Computed values

PBE+D3(BJ) predicts that an ultrathin sheet of Bi₂SSeTe (R3m) (2 layers) has a cleavage energy of 0.45 J/m². r2SCAN gives Li₅Si₂ (R-3m) a formation energy of -0.28 eV per atom. In the lab, CaCN2 (R-3m) at ambient pressure shows a volume of 14.54 Å³/atom (diffraction). PBEsol gives calcium carbodiimide (CaCN₂) (R-3m) (at 6 GPa) a volume of 13.2 Å³ per atom. PBEsol predicts that ZrScN (R3m) has a logarithmic mean energy of the phonons that couple of 29.0 meV and a product of λ and the phonons' mean square energy of 381 meV². r2SCAN predicts that PdMn₂Sr₂Sb₄ (P4mm) has a lead of parallel spins over the best other order of -236 meV per magnetic atom. r2SCAN gives NiCoU (Cmcm) a largest atomic moment of 1.62 μB, a magnetisation of 0.17 T, a size of the spin polarisation at Fermi level of 26 % and a lead of parallel spins over the best other order of -43 meV per magnetic atom. PBEsol, harmonic gives RhRuMgSb (P4/nmm) (element: Sb) a lowest optical phonon at Γ (negative if imaginary) by PBEsol of 109 cm⁻¹, a highest phonon at Γ without the LO shift by PBEsol of 322 cm⁻¹, a lowest phonon among the waves that double the cell (negative if imaginary) by PBEsol of 74 cm⁻¹, a most imaginary phonon (negative, or 0 if there is none) by PBEsol of 0 cm⁻¹, a top of the phonon spectrum by PBEsol of 322 cm⁻¹ and a mean phonon frequency by PBEsol of 186 cm⁻¹. As measured, unstrained ZnO (zinc blende, F-43m) has a band gap of 3.27 eV. PBEsol gives ZnO (F-43m) (-1% biaxial strain in the (111) plane) a computed band gap of 0.62 eV. r²SCAN+D4 predicts that HfSeS (P3m1) has a density of 6.61 g/cm³ and an energy above competing phases of 2 meV/atom. PBEsol gives Cu₂BaGe₂ (I4/mmm) a volume of 19.4 Å³ per atom. r²SCAN+rVV10 predicts that ThNa₂S₃ (P-3m1) has a magnetic moment of 0.00 μB per atom. PBEsol gives delta′-NbN (P63/mmc) (-1% biaxial strain in the (0001) plane) a strain normal to the (0001) plane of 0.560 %. In the lab, SbCuS2 (Pnma) shows a formation enthalpy of -126.9 kJ/mol (powder, 298 K, EMF with a Cu+ solid electrolyte). PET-MAD-S 1.6 (machine-learned potential) predicts that SbCuS₂ (P3m1) has a formation energy of -0.26 eV per atom. HSE06 predicts that KScO2 (R-3m) has a computed smallest direct gap of 5.844 eV. r2SCAN predicts that IrCr₃N (Pm-3m) has a volume of 11.7 Å³ per atom. r2SCAN gives barium hexaselenodiphosphate(IV) (Ba₂P₂Se₆) (P2₁/c) a density of 4.54 g/cm³, an energy above competing phases of -71 meV/atom and a cohesive energy of 3.81 eV/atom.